Calculated properties

Q: What does r²SCAN give for MgHfF6 in R-3?
A: The static k value is 5.2.

Q: What does PBEsol give for CuSbTe2 in Pnma (remark: doubtful)?
A: The static k value is 47.1.

Task: estimate the r2SCAN+D3(BJ) result for alpha-GaAgO2 (remark: doubtful).
Answer: static k value 10.6

Task: estimate the LDA result for Rb2SiH6 in No. 225.
Answer: static k value 5.6

Task: estimate the PBEsol result for HgCs2SiSe4 in No. 121.
Answer: static k value 10.0

Q: What does PBEsol give for Li4HF3 in Pm-3m?
A: The static k value is 9.7.

Q: What does PBEsol give for BeCN2 in I-4m2?
A: The static k value is 6.5.

Task: estimate the PBEsol result for monoclinic LaPO4.
Answer: static k value 12.7
As measured, it has a static permittivity of 10.4 (polycrystal, microwave resonance).